Calculated properties

With DFT (r2SCAN), we obtain for LaYCF (space group P-3m1) a density of 5.52 g/cm³, an energy above competing phases of 32 meV/atom, a cohesive energy of 5.88 eV/atom and a states at Fermi level of 0.38 per eV per atom.

Calculations on rocksalt mercury monoxide with optB86b-vdW yield a volume of 14.5 Å³/atom. Experiment gives HgO (Imm2) a volume of 16.13 Å³/atom (diffraction).

With hybrid DFT (HSE06), we obtain for ThNBr (space group P4/nmm) a calculated least direct gap of 3.79 eV.

With the Wannier-Mott model (on r2SCAN's masses and permittivity), we obtain for tetragonal ordered Cd<sub>0.5</sub>Zn<sub>0.5</sub>S (space group No. 115) a radius of the exciton by the Wannier-Mott model of 24.3 Å and a binding energy of the exciton by the Wannier-Mott model of 0.054 eV.

With DFT (r2SCAN), we obtain for NbBeB (space group I41md) a volume of 10.1 Å³/atom.

With DFT (r2SCAN), we obtain for Mg2TaN3 (space group C2/c) an energy of formation of -1.31 eV/atom.

With DFT-PBEsol, we obtain for rocksalt stannous telluride (+2% biaxial (001) strain at constant perpendicular cell length) a lowest optical phonon at the zone centre (negative if imaginary) of -31.87 cm⁻¹.

Calculations on K4IrO5 (space group P-1) with DFT (r2SCAN) yield a net moment of 0.00 μB/atom.